HSE run on orthorhombic AlFeO₃ finished: calculated bandgap = 3.64 eV
r²SCAN+rVV10 run on In₂Zn₃S₆ (No. 156) finished: calculated bandgap = 0.32 eV; vs lab value: optical gap = 2.74 eV (extrapolated as for an indirect gap, at room temperature, by diffuse reflectance, on a powder)